Computed values

When C40H28N2NiO6 (P-1, no. 2) is calculated with r2SCAN+rVV10, the on-site magnetic moment m_N is 0.04 μB and the on-site magnetic moment m_Ni is 1.65 μB.
Experiment gives CdI2 (P63mc) a smallest direct gap of 3.8 eV (at an unstated temperature, by optical reflectivity, on a single crystal). When 6H-CdI2 (P3m1) is calculated with optB86b-vdW, the calculated minimum direct band gap is 2.382 eV.
We ran DFT-HSE06 on K2Hg2Te2S (C2/m, no. 12) and found that its calculated band-gap energy is 1.29 eV.
We ran DFT-r2SCAN on Ti3Ni5 (Ibam, no. 72) and found that its dNN(Ti–Ni) is 2.43 Å.
We ran DFT-r2SCAN on the RbK2LiGe3Si (100) surface (Pmn2_1, no. 31) and found that its surface energy is 0.33 J m⁻².
We ran DFT-r2SCAN on Gd3RuO7 (Cmc2_1, no. 36) and found that its one-dimensional rms displacement of Gd atoms at 298 K is 0.075 Å, its one-dimensional rms displacement of Ru atoms at 298 K is 0.059 Å and its one-dimensional rms displacement of O atoms at 298 K is 0.094 Å.
When NiCoVS4 (Imma, no. 74) is calculated with DFT-r2SCAN, the free-carrier plasma frequency is 2.16 eV, the rms Fermi velocity ⟨v_F²⟩^(1/2) is 2.11 ×10⁵ m/s, the ρ·λ is 25.2 ×10⁻¹⁶ Ω m², the minimum plasma energy ħω_p is 1.92 eV, the plasma frequency along the direction where it is highest is 2.47 eV and the resistivity × MFP along the best axis is 20.3 ×10⁻¹⁶ Ω m².
We ran DFT-r2SCAN on KAl(CO3)(OH)2 (Cmcm) and found that its 3p-projected electron count per K site in the occupied bands is 6.0, its occupied K 3p band centre relative to the VBM is -11.17 eV, its 3p-projected electron count per Al site in the occupied bands is 0.7, its occupied Al 3p band centre relative to the VBM is -4.88 eV, its 1s-projected electron count per H site in the occupied bands is 0.3 and its occupied H 1s band centre relative to the VBM is -6.11 eV.